formula	space group	system	theory	remark	result	measured
defect chalcopyrite HgGa2S4	I-4	-	r²SCAN+rVV10	-	volume 22 Å³/atom	volume 22.21 Å³/atom (diffraction)
Nb1 P2 Se6	P1, #1	-	r²SCAN+rVV10	-	volume 26 Å³/atom	-
TlZn4Sb3O12	R3	121Sb Mössbauer spectrum	r²SCAN	-	isomer shift against InSb (Sb) 7.72 mm/s; quadrupole coupling (Sb) 2.20 mm/s; field gradient Vzz (Sb) -5.02 ×10²¹ V/m²; field gradient's asymmetry (Sb) 0.76	-
La3CuSiS7	P63	(11-20) surface, ending in half a plane of Cu2Si2S2 over 2 S, from the bulk band edges	HSE	-	surface electron affinity 3.3 eV	-
intermetallic HfAuGa	P6̄m2, #187	-	PBEsol+SOC	-	highest phonon energy 30 meV	-
In13P11S3	Cc	(110) surface	r²SCAN+rVV10	-	surface energy 0.8 J/m2	-
intermetallic Ta₂NbSn₂	P4/mbm, #127	-	MS-PBEl	-	density of states within about 0.2 eV of the Fermi level 0.622 states/eV per atom	-
Bi3AsSe3Te3	R3m	-	HSE06+D3(BJ)	-	calculated smallest direct gap 0.810 eV	-
sodium indium aluminum sulfide Na₂InAlS₄	I4̄, #82	-	r²SCAN	-	mean electron mass 0.34 m_e	-
SeS2	C2	-	r²SCAN and r²SCAN+rVV10	signs depend on the cell's orientation	ions' part of the Pockels coefficient (r22) 2.54 pm/V; ions' part of the Pockels coefficient (r12) 0.04 pm/V; ions' part of the Pockels coefficient (r61) -0.46 pm/V; ions' part of the Pockels coefficient (r43) 0.79 pm/V; ions' part of the Pockels coefficient (r63) 0.78 pm/V; ions' part of the Pockels coefficient (r32) 0.44 pm/V	-
zinc indium phosphide Zn₄InP₅	Cmc2₁, #36	-	r²SCAN+rVV10	-	volume 18 Å³/atom	-
BeO	P42/mnm	Cu on Be's site	HSE	further charges may be stable	transition level above valence band (+1/0) 0.96 eV; transition level below conduction band (+1/0) 8.18 eV; transition level above valence band (0/-1) 4.14 eV; transition level below conduction band (0/-1) 5.00 eV; transition level above valence band (-1/-3) 8.45 eV; transition level below conduction band (-1/-3) 0.69 eV	-